Calculated properties

Task: estimate the r2SCAN+rVV10 result for tetragonal In₂S₄Te in I4/m.
Answer: vibrational entropy at 50 K 37.8 J/(mol K), vibrational entropy at 100 K 92.4 J/(mol K), vibrational entropy at 200 K 180.6 J/(mol K), vibrational entropy at 298 K 242.2 J/(mol K), vibrational entropy at 600 K 359.1 J/(mol K) and vibrational entropy at 1000 K 447.3 J/(mol K)

Q: What does r2SCAN meta-GGA give for YMg5Pd2 in Immm?
A: The distance to the convex hull is 48 meV/atom, the cohesive energy is 3.04 eV atom⁻¹, the electronic DOS g(EF) is 0.46 per eV per atom, the band-structure Sommerfeld coefficient γ_band is 8.72 mJ/(mol K²) and the ρ_calc is 4.17 g cm⁻³.

Q: What does r2SCAN meta-GGA give for orthorhombic CeIr₃Si₂ in Imma?
A: The distance to the convex hull is 27 meV/atom, the cohesive energy is 6.80 eV atom⁻¹, the electronic DOS g(EF) is 0.53 per eV per atom, the band-structure Sommerfeld coefficient γ_band is 7.50 mJ/(mol K²), the ρ_calc is 13.06 g cm⁻³ and the formation energy with SOC is -1.001 eV atom⁻¹.

Q: What does PBEsol+DMFT give for tetragonal Ir₆NiRu in P4/mmm?
A: The electronic specific-heat coefficient γ is 20.552 mJ/(mol K²).

Task: estimate the r2SCAN meta-GGA result for tetragonal AgCr₂O₈Y in I-4m2.
Answer: vibrational entropy at 50 K 26 J/(mol K), vibrational entropy at 100 K 85 J/(mol K), vibrational entropy at 200 K 190 J/(mol K), vibrational entropy at 298 K 272 J/(mol K), vibrational entropy at 600 K 446 J/(mol K) and vibrational entropy at 1000 K 590 J/(mol K)

Q: What does r2SCAN meta-GGA give for X2-Lu2SiO5 in C2/c?
A: The 300 K volume is 12.92 Å³/atom, the crystal density (300 K) is 7.36 g cm⁻³, the bulk modulus K0 in the static approximation is 108 GPa, the volumetric elastic modulus at 0 K is 109 GPa, the volumetric elastic modulus at 300 K is 108 GPa and the heat capacity at constant pressure (T = 300 K) is 144.8 J/(mol K).
As measured, it has a volume of 12.86 Å³/atom (293 K, diffraction), a density of 7.4 g/cm³ and a bulk modulus of 135 GPa.

Q: What does PBEsol+DMFT give for hexagonal Ag₆TiY₂ in P6/mmm?
A: The electronic specific-heat coefficient γ is 24.453 mJ/(mol K²).

Q: What does r2SCAN meta-GGA give for tetragonal Cu₂O₇Sr₃ in I4/mmm?
A: The distance to the convex hull is 75 meV/atom, the cohesive energy is 4.57 eV atom⁻¹, the electronic DOS g(EF) is 0.37 per eV per atom, the band-structure Sommerfeld coefficient γ_band is 10.4 mJ/(mol K²) and the ρ_calc is 5.68 g cm⁻³.

Q: What does r2SCAN meta-GGA give for enargite-type Cu₃S₄Sb?
A: The distance to the convex hull is 21 meV/atom, the cohesive energy is 3.56 eV atom⁻¹, the electronic DOS g(EF) is 0.03 per eV per atom, the band-structure Sommerfeld coefficient γ_band is 0.64 mJ/(mol K²), the ρ_calc is 4.73 g cm⁻³ and the formation energy with SOC is -0.302 eV atom⁻¹.
In the lab, Cu3S4Sb (I-42m) shows a formation enthalpy of -248 kJ/mol (powder, 298 K, EMF). In the lab, Cu3S4Sb (famatinite, I-42m) shows a density of 4.58 g/cm³.

Task: estimate the r2SCAN+U result for monoclinic FeIrNa₂O₆ in Cm.
Answer: distance to the convex hull 43 meV/atom, electronic DOS g(EF) 0.39 per eV per atom, band-structure Sommerfeld coefficient γ_band 9.2 mJ/(mol K²), ρ_calc 5.92 g cm⁻³ and formation energy with SOC -1.346 eV atom⁻¹

Task: estimate the r2SCAN, quasi-harmonic to first order, at constant pressure, with the electrons' part, if any result for CaThTa2O8 in C2.
Answer: heat capacity at constant pressure at 300 K (r2SCAN) 234 J/(mol K)

Task: estimate the r2SCAN meta-GGA result for trigonal Ba₆O₁₄Ru₃ in P3.
Answer: distance to the convex hull 99 meV/atom, cohesive energy 5.22 eV atom⁻¹, electronic DOS g(EF) 0.39 per eV per atom, band-structure Sommerfeld coefficient γ_band 21.2 mJ/(mol K²) and ρ_calc 5.44 g cm⁻³

Q: What does PBEsol+DMFT give for cubic Ni₇Sb in Fm-3m?
A: The electronic specific-heat coefficient γ is 88.88 mJ/(mol K²).

Q: What does r2SCAN meta-GGA give for orthorhombic Cu₃La₂Rh in Pmm2?
A: The distance to the convex hull is 41 meV/atom, the cohesive energy is 4.50 eV atom⁻¹, the electronic DOS g(EF) is 0.64 per eV per atom, the band-structure Sommerfeld coefficient γ_band is 9.00 mJ/(mol K²) and the ρ_calc is 7.57 g cm⁻³.

Task: estimate the PET-OMAD-S (machine-learned potential) result for cubic GaGePt in F-43m.
Answer: lowest q = 0 optical phonon frequency ν_opt (minus sign if imaginary) 160.4 cm^-1, average linear CTE at 300 K 12.63 ×10⁻⁶ K⁻¹, Grüneisen parameter at 300 K 1.964, constant-pressure heat capacity at 300 K 73.56 J/(mol K) and S(298.15 K) 116.73 J/(mol K)

Task: estimate the r2SCAN, quasi-harmonic to first order, at constant pressure, with the electrons' part, if any result for Na2GeO3 in Cmc21.
Answer: heat capacity at constant pressure at 300 K (r2SCAN) 120.0 J/(mol K)

Q: What does r2SCAN meta-GGA give for orthorhombic ordered Ta₀.₂₅Nb₀.₇₅Ir in Pmma?
A: The distance to the convex hull is 35 meV/atom, the cohesive energy is 7.55 eV atom⁻¹, the electronic DOS g(EF) is 0.85 per eV per atom, the band-structure Sommerfeld coefficient γ_band is 4.00 mJ/(mol K²), the ρ_calc is 16.07 g cm⁻³ and the formation energy with SOC is -0.585 eV atom⁻¹.

Task: estimate the DFT (PBEsol) result for Nb3Cu in Pm-3n.
Answer: lowest q = 0 optical phonon frequency ν_opt (minus sign if imaginary) 97.76 cm^-1, average linear CTE at 300 K 8.075 ×10⁻⁶ K⁻¹, Grüneisen parameter at 300 K 1.758, constant-pressure heat capacity at 300 K 99.92 J/(mol K) and S(298.15 K) 142.84 J/(mol K)

Q: What does PBEsol+DMFT give for Ni4In3Sn2Sb in P3m1?
A: The electronic specific-heat coefficient γ is 10.26 mJ/(mol K²).

Task: estimate the r2SCAN meta-GGA result for BaMg9Ag3 in C2/m.
Answer: distance to the convex hull 31 meV/atom, cohesive energy 2.13 eV atom⁻¹, electronic DOS g(EF) 0.47 per eV per atom, band-structure Sommerfeld coefficient γ_band 14.6 mJ/(mol K²) and ρ_calc 3.79 g cm⁻³

Task: estimate the r2SCAN meta-GGA result for Mg5Pd6In in Immm.
Answer: distance to the convex hull 0.0 meV/atom, cohesive energy 3.68 eV atom⁻¹, electronic DOS g(EF) 0.37 per eV per atom, band-structure Sommerfeld coefficient γ_band 10.6 mJ/(mol K²) and ρ_calc 7.56 g cm⁻³

Task: estimate the DFT (PBEsol) result for HfNbC in R3m.
Answer: lowest q = 0 optical phonon frequency ν_opt (minus sign if imaginary) 160.2 cm^-1, average linear CTE at 300 K 4.739 ×10⁻⁶ K⁻¹, Grüneisen parameter at 300 K 1.141, constant-pressure heat capacity at 300 K 61.74 J/(mol K) and S(298.15 K) 73.44 J/(mol K)

Task: estimate the PBEsol+DMFT result for cubic Al₃Ti.
Answer: electronic specific-heat coefficient γ 6.084 mJ/(mol K²)

Task: estimate the a learned potential, quasi-harmonic to first order, at constant pressure, without any electrons' part, on a structure that the potential relaxed and DFT didn't result for tetragonal O₂₄PtSn₈Sr₇ in P4mm.
Answer: MLIP-predicted specific heat at constant pressure at 300 K 804 J/(mol K)

Q: What does r2SCAN meta-GGA give for Mg2SeTe in P3m1?
A: The lowest q = 0 optical phonon frequency ν_opt (minus sign if imaginary) is 51.09 cm^-1, the average linear CTE at 300 K is 5.972 ×10⁻⁶ K⁻¹, the linear thermal expansivity normal to the c-axis at 300 K is 8.103 ×10⁻⁶ K⁻¹, the c-axis coefficient of thermal expansion (CTE) at 300 K is 1.710 ×10⁻⁶ K⁻¹, the Grüneisen parameter at 300 K is 0.590 and the constant-pressure heat capacity at 300 K is 93.24 J/(mol K).

Task: estimate the r2SCAN+rVV10 result for rhombohedral K₄Np₃PaS₈ in R-3m.
Answer: distance to the convex hull 17 meV/atom, cohesive energy 5.01 eV atom⁻¹, electronic DOS g(EF) 0.28 per eV per atom, band-structure Sommerfeld coefficient γ_band 10.4 mJ/(mol K²), ρ_calc 5.30 g cm⁻³ and formation energy with SOC -1.828 eV atom⁻¹

Task: estimate the r2SCAN+rVV10 result for monoclinic InSiTe₃ in C2/m.
Answer: vibrational entropy at 50 K 39.0 J/(mol K), vibrational entropy at 100 K 91.5 J/(mol K), vibrational entropy at 200 K 161.5 J/(mol K), vibrational entropy at 298 K 207.5 J/(mol K), vibrational entropy at 600 K 291.5 J/(mol K) and vibrational entropy at 1000 K 354.5 J/(mol K)

Task: estimate the r2SCAN+rVV10 result for melt-quenched amorphous Se-Ge (19 at.% Ge, balance Se) (remark: a learned potential made the glass).
Answer: vibrational contribution to the entropy at 300 K 5.02 k_B per atom and zero-point vibrational energy 27.1 meV/atom

Q: What does r2SCAN meta-GGA give for tetragonal Mo₄NbV₅ in P4/mmm?
A: The distance to the convex hull is 28 meV/atom, the cohesive energy is 5.32 eV atom⁻¹, the electronic DOS g(EF) is 0.90 per eV per atom, the band-structure Sommerfeld coefficient γ_band is 21.3 mJ/(mol K²) and the ρ_calc is 8.34 g cm⁻³.

Q: What does PBEsol+DMFT give for orthorhombic Si₃TaTi₂ in Cmmm?
A: The electronic specific-heat coefficient γ is 10.020 mJ/(mol K²).

Task: estimate the r2SCAN+rVV10 result for CrP2S7 in C2.
Answer: constant-volume heat capacity at 50 K 55 J/(mol K), constant-volume heat capacity at 100 K 115 J/(mol K), constant-volume heat capacity at 200 K 182 J/(mol K), constant-volume heat capacity at 298 K 212 J/(mol K), constant-volume heat capacity at 600 K 239 J/(mol K) and constant-volume heat capacity at 1000 K 245 J/(mol K)

Q: What does r2SCAN meta-GGA give for tetragonal AuPd₄Sn₃Sr₂ in P-4m2?
A: The distance to the convex hull is 34 meV/atom, the cohesive energy is 4.01 eV atom⁻¹, the electronic DOS g(EF) is 0.45 per eV per atom, the band-structure Sommerfeld coefficient γ_band is 10.7 mJ/(mol K²), the ρ_calc is 8.40 g cm⁻³ and the formation energy with SOC is -0.691 eV atom⁻¹.